Formula & Space group & Case & Functional & Remark & Calculated band gap [eV] & observed \\
\hline
SrGeO2S & #63 & - & r2SCAN & - & 3.43 & - \\
Pr4O4Se3 & #38 & - & HSE06 & 4f levels left out & 2.23 & band gap = 1.87 eV (diffuse reflectance) \\
Na2CuTaSe4 & Fddd & - & DD-RSH-CAM with spin-orbit coupling & - & 3.17 & - \\
SrCaI2Br2 & C2/m & - & HSE06 & - & 4.91 & - \\
Pt2PdSe6 & #162 & [11-20]–[1-100] shear strain: +2.25% & HSE06+D3(BJ) & - & 0.00 & - \\
NaPb2BiSe4 & #10 & - & HSE06 & - & 0.46 & - \\
NaLi3ZnTeO6 & #5 & - & r2SCAN & - & 3.46 & - \\
YbIrGe3 & #107 & - & r2SCAN & - & 0.00 & - \\
Sr2YGaS5 & #36 & - & HSE06 & - & 2.85 & - \\
Cs2Na2HfSe4 & #21 & - & DD-PBE0 & - & 4.26 & - \\
Li11Nb12O36 & #1 & - & HSE06 & - & 2.37 & - \\
Li3Ba2NbN4 & #15 & - & GW (G₀W₀@r2SCAN) & - & 3.64 & - \\
BaInGeH & #156 & - & PBEsol & - & 0.43 & - \\
Bi2MgPtO6 & P21/c & - & HSE06 & - & 2.73 & - \\
ilmenite ZnSnO3 & - & - & HSE06 & - & 3.43 & optical gap = 3.7 eV (at an unstated temperature, by optical absorption) \\
PbCl3 & #225 & - & HISS & - & 1.25 & - \\
RbAlTi3O8 & Cm & - & r2SCAN & - & 3.04 & - \\
Rb2LaBiS4 & #10 & - & HSE06 & - & 2.67 & - \\
CdZn4S3Te2 & #160 & under 2 GPa pressure & GW (G₀W₀@r2SCAN) & - & 1.53 & - \\
SrRe2O8 & #164 & - & HSE06 & - & 5.51 & - \\
AgAlSe2 & #43 & - & AM05 & - & 1.41 & AgAlSe2 (I-42d): band gap = 2.7 eV (powder, diffuse reflectance) \\
Li2InGaTe4 & #82 & - & HSE06 & - & 2.41 & - \\
Ti5ZnGa2 & I4/mmm & - & HISS & - & 0.00 & - \\
Sm3NbO4S3 & #33 & - & HSE06 & 4f levels left out & 3.51 & - \\
TiZn2Sb & I-4m2 & - & M06-SX & - & 0.00 & - \\
ordered In0.5Ga1.5Se3 & #145 & - & r2SCAN+rVV10 & - & 1.39 & - \\
Sc0.108Y0.892N & #225 & random solid solution & HSE06 & - & 1.09 & - \\
Hf3Zr3MnBi2 & #189 & - & r2SCAN & - & 0.00 & - \\
SrSn2S3 & #12 & - & PBEsol & - & 0.56 & - \\
Ba4TiAs4 & #218 & - & HSE06 & - & 1.62 & - \\
Tl2HgSnSe4 & #121 & - & DD-RSH-CAM with spin-orbit coupling & - & 0.99 & band gap = 1.26 eV \\
Cu4O3 & #141 & - & PBEsol & - & 0.00 & Cu4O3 (I41/amd): band gap = 1.5 eV (film, optical absorption) \\